Simulation summary

tetragonal Pa2Sb3Te [P4mm, No. 99]
functional: r2SCAN+rVV10
remark: the magnetic order is undecided
magnetization M: 0.32 μB/atom

cubic Ba2ZnWO6 [Fm-3m, No. 225]
functional: HSE
volume per atom: 13.4 Å^3/atom
experiment: volume = 13.37 Å³/atom (diffraction)

tetragonal AgBi2 [I4/mmm, No. 139]
functional: GGA-PBEsol
theoretical density: 11.26 g/cm3
average nearest-neighbour interatomic distance: 3.114 Å
unit-cell parameter a: 3.339 Å
c-axis lattice parameter: 13.90 Å
mean distance between the bismuth site and the 12 closest atoms: 3.396 Å

tetragonal Sc3BN [I4mm, No. 107]
functional: GGA-PBEsol
Allen–Dynes logarithmic average frequency: 23.4 meV
London magnetic penetration depth of the defect-free crystal: 80 nm
superconducting coherence length in the clean limit: 37 nm
spread of SC gap Δ(k) over the FS: 121 %
electron–phonon coupling constant times mean square phonon energy: 772 meV²

tetragonal MgGa2GeN4 [I-4, No. 82], Si at the Ga position (SiGa) (site 2 of 2), 1 in every 10 substituted
functional: GGA-PBEsol
substitution energy: -0.31 eV

tetragonal HoThSbO2 [I4mm, No. 107], temperature: 300
functional: r²SCAN
lattice thermal conductivity along the most conductive direction at 300 K (BTE, r2SCAN): 7.48 W/(m K)
isotopically pure average lattice thermal conductivity at 300 K (r2SCAN, BTE): 6.17 W/(m K)
four-phonon contribution to the total scattering rate of heat-carrying phonons at 300 K (BTE, r2SCAN): 8 %
phonon mean-free-path at a normalised accumulated thermal conductivity of 0.5 at 300 K (Peierls–Boltzmann equation, r²SCAN): 19.6 nm

LaLuSeS2 [Cmc21]
functional: HSE
calculated bandgap: 1.38 eV

hexagonal Lu2InC [P6_3/mmc, No. 194]
functional: r²SCAN
calculated bandgap: 0.00 eV

monoclinic BaC4O4 [C2/m, No. 12]
functional: r²SCAN
formation enthalpy: -1.25 eV per atom

NaLiSb2O6 [C2/m]
functional: HSE
calculated direct gap E_g^dir: 4.99 eV
theoretical density: 4.46 g/cm3
formation energy ΔE_cp relative to the most competing phases: 45 meV/atom

tetragonal NaCa2ZrF8 [P4/mmm, No. 123]
functional: r²SCAN
site magnetic moment (max.): 0.49 μ_B
magnetisation μ_0M: 0.00 T
energy advantage of parallel spin alignment over the best alternative arrangement: -2.4 meV per magnetic atom

rhombohedral NaBa3SbO6 [R-3c, No. 167]
functional: HSE
calculated bandgap: 4.75 eV

AlB2-type TiB2, -1% equibiaxial strain in (0001)
functional: PET-OMat-S (machine-learned potential)
remark: without LO-TO splitting
highest Γ-point phonon frequency: 923 cm⁻¹

antifluorite Rb2Se
functional: GGA-PBEsol
volume per atom: 41.8 Å^3/atom
experiment: volume = 42.97 Å³/atom (diffraction)

orthorhombic KNbF6 [Cmcm, No. 63]
functional: GGA-PBE
theoretical density: 1.85 g/cm3
atomization energy per atom: 5.03 eV per atom

rhombohedral PbGeTe2 [R3m, No. 160]
functional: r2SCAN+rVV10
remark: without LO-TO splitting
highest Γ-point phonon frequency: 146 cm⁻¹